TlBiS2 (space group R-3m, #166) was studied in PET-OMAD-S (machine-learned potential), where its lowest zone-centre optic mode frequency (negative when imaginary) equals 42.17 cm^-1, its mean linear thermal expansivity at 300 K equals 24.34 10⁻⁶/K, its Gruneisen gamma at 300 K equals 2.031, its heat capacity Cp at 300 K equals 100.72 J/(mol K) and its entropy at 298.15 K equals 181.40 J/(mol K).
Within PBEsol, wurtzite CdSe is found to have a lowest zone-centre optic mode frequency (negative when imaginary) of 29.82 cm^-1, a mean linear thermal expansivity at 300 K of 3.408 10⁻⁶/K, an α⊥c(300 K) of 3.853 10⁻⁶/K, an αc at 300 K of 2.518 10⁻⁶/K, a Gruneisen gamma at 300 K of 0.377 and a heat capacity Cp at 300 K of 48.18 J/(mol K). In experiments on it, the linear thermal expansion coefficient is 3.8 10⁻⁶/K (300 K), the linear thermal expansion coefficient is 4.4 10⁻⁶/K (wurtzite, in the basal plane, 300 K), the linear thermal expansion coefficient is 2.76 10⁻⁶/K (along c, 300 K, handbook value) and the heat capacity is 11.855 cal/(mol K) (298 K).
Within PBEsol, ZnTe (space group F-43m) is found to have a mean linear thermal expansivity at 300 K of 8.212 10⁻⁶/K, a Gruneisen gamma at 300 K of 0.875, a heat capacity Cp at 300 K of 48.38 J/(mol K) and an entropy at 298.15 K of 81.76 J/(mol K). When it is measured, the linear thermal expansion coefficient is 8.19 10⁻⁶/K (cubic, 283 K), the Grüneisen parameter is 0.07 (zincblende, low-temperature limit, from thermal expansion), the heat capacity is 49.7 J/(mol K) (zincblende, 298 K) and the standard entropy is 81.94 J/(mol K) (298.15 K, adiabatic calorimetry).
Within PBEsol, harmonic, at constant volume, CaMgZr2N4 (space group R-3m, #166) is found to have an isochoric heat capacity at T = 298 K from harmonic lattice dynamics (DFT-PBEsol) of 156.0 J/(mol K).
CaAl2Ge2 (space group P-3m1) (element: Ge) was studied in PBEsol, harmonic, where its PBEsol first phonon gap edge ratio (upper/lower, 1 if gapless) equals 1.14, its E_ZPE from PBEsol phonons equals 36.5 meV per atom, its harmonic lattice entropy at 298 K from PBEsol phonons equals 149.5 J/(mol K), its phonon band centre of the Ge sublattice (DFT-PBEsol) equals 157 cm^-1, its PBEsol average force constant of germanium equals 129 N/m and its 1D u_rms (Ge, 0 K, PBEsol) equals 0.0428 Å.
NiAs-type ScTe (space group P63/mmc, #194) was studied in PBEsol, where its entropy at 298.15 K equals 74.50 J/(mol K).
ordered Mg2Sn0.75Ge0.25 (space group Pm-3m, #221) was studied in PBEsol, where its mean linear thermal expansivity at 300 K equals 16.47 10⁻⁶/K, its Gruneisen gamma at 300 K equals 1.440, its heat capacity Cp at 300 K equals 71.88 J/(mol K) and its entropy at 298.15 K equals 100.29 J/(mol K).
marcasite FeS2 (space group Pnnm, #58) was studied in PBEsol, where its mean linear thermal expansivity at 300 K equals 7.160 10⁻⁶/K, its Gruneisen gamma at 300 K equals 1.452, its heat capacity Cp at 300 K equals 60.90 J/(mol K) and its entropy at 298.15 K equals 50.37 J/(mol K). Experiment gives FeS2 (Pnnm) a heat capacity of 62 J/(mol K) (marcasite) and a standard entropy of 53.89 J/(mol K) (marcasite, 298.15 K). Experiment gives FeS2 (Pa-3) a Grüneisen parameter of 1.47 (298 K, from measured expansion, compressibility, heat capacity). Experiment gives FeS2 (pyrite, Pa-3) a linear thermal expansion coefficient of 9.08 10⁻⁶/K (313 K).